Reported measurements

## C5H6O4N2 (P212121, 68 atoms per cell, 173 K, diffraction)
Experimental results
cell volume: 608.8 Å³, or 8.95 Å³ per atom

## ZnPbF6 (LiSbF6 type, R-3, hexagonal axes, 24 atoms per cell, 298 K)
Experimental results
cell volume: 332.6 Å³, or 13.86 Å³ per atom

## N2 (β, hexagonal, P63/mmc, Z = 2, 39 K)
Experimental results
cell volume: 93.29 Å³, or 23.32 Å³ per atom

## NaErPO4F (C2/m, Z = 4, diffraction)
Experimental results
cell volume: 382.5 Å³, or 11.95 Å³ per atom

## Ce2Ni7 (P63/mmc, Z = 4, diffraction)
Experimental results
cell volume: 518.2 Å³, or 14.39 Å³ per atom

## BaMg2 (P63/mmc, 12 atoms per cell, 293 K, diffraction)
Experimental results
cell volume: 408.5 Å³, or 34.04 Å³ per atom

## Sm3BrO4 (Cmcm, 32 atoms per cell, powder X-ray diffraction)
Experimental results
cell volume: 595.1 Å³, or 18.60 Å³ per atom

## Cr (cubic, Im-3m, 2 atoms per cell, unreacted Cr layer in SiC/Cr/SiC diffusion bond, X-ray diffraction)
Experimental results
cell volume: 23.91 Å³, or 11.96 Å³ per atom

## Ce2Mg17 (P63/mmc, 38 atoms per cell, diffraction)
Experimental results
cell volume: 951.8 Å³, or 25.05 Å³ per atom

## ThSb2 (C38, P4/nmm, 6 atoms per cell)
Experimental results
cell volume: 172.3 Å³, or 28.72 Å³ per atom

## Lu3Al5O12 (garnet, Ia-3d, Z = 8)
Experimental results
cell volume: 1688 Å³, or 10.55 Å³ per atom

## Sr2Li3NbN4 (Pnnm, 40 atoms per cell, single crystal, 299 K, single-crystal X-ray diffraction)
Experimental results
cell volume: 549.8 Å³, or 13.75 Å³ per atom

## CoVSb (C1_b half-Heusler, F-43m, Z = 4, 298 K)
Experimental results
cell volume: 195.2 Å³, or 16.27 Å³ per atom

## KZnPO4 (Pna21, 28 atoms per cell, diffraction)
Experimental results
cell volume: 428.4 Å³, or 15.30 Å³ per atom

## Nb3Ga (A15, Pm-3n, Z = 2)
Experimental results
cell volume: 138.7 Å³, or 17.33 Å³ per atom

## NdSnPt (Pnma, Z = 4, powder X-ray diffraction)
Experimental results
cell volume: 271.2 Å³, or 22.60 Å³ per atom

## NaAsSe2 (Pbca, 64 atoms per cell, diffraction)
Experimental results
cell volume: 1672 Å³, or 26.13 Å³ per atom

## NiPbO3 (R3c, hexagonal axes, 30 atoms per cell)
Experimental results
cell volume: 351 Å³, or 11.70 Å³ per atom

## C7H5F2NO (P21, Z = 2, 123 K, diffraction)
Experimental results
cell volume: 330.9 Å³, or 10.34 Å³ per atom

## Ni(OH)2 (P-3m1, Z = 1)
Experimental results
cell volume: 38.66 Å³, or 7.73 Å³ per atom

## MgLiP (C1, F-43m, Z = 4)
Experimental results
cell volume: 218.5 Å³, or 18.21 Å³ per atom

## Li0.5Fe2.5O4 (P4332, Z = 8, ordered structure, x-ray)
Experimental results
cell volume: 579.7 Å³, or 10.35 Å³ per atom

## SmCrO4 (I41/amd, Z = 4, diffraction)
Experimental results
cell volume: 333.1 Å³, or 13.88 Å³ per atom

## La3Ta2N6 (I4/mmm, Z = 2, 293 K, diffraction)
Experimental results
cell volume: 338.3 Å³, or 15.38 Å³ per atom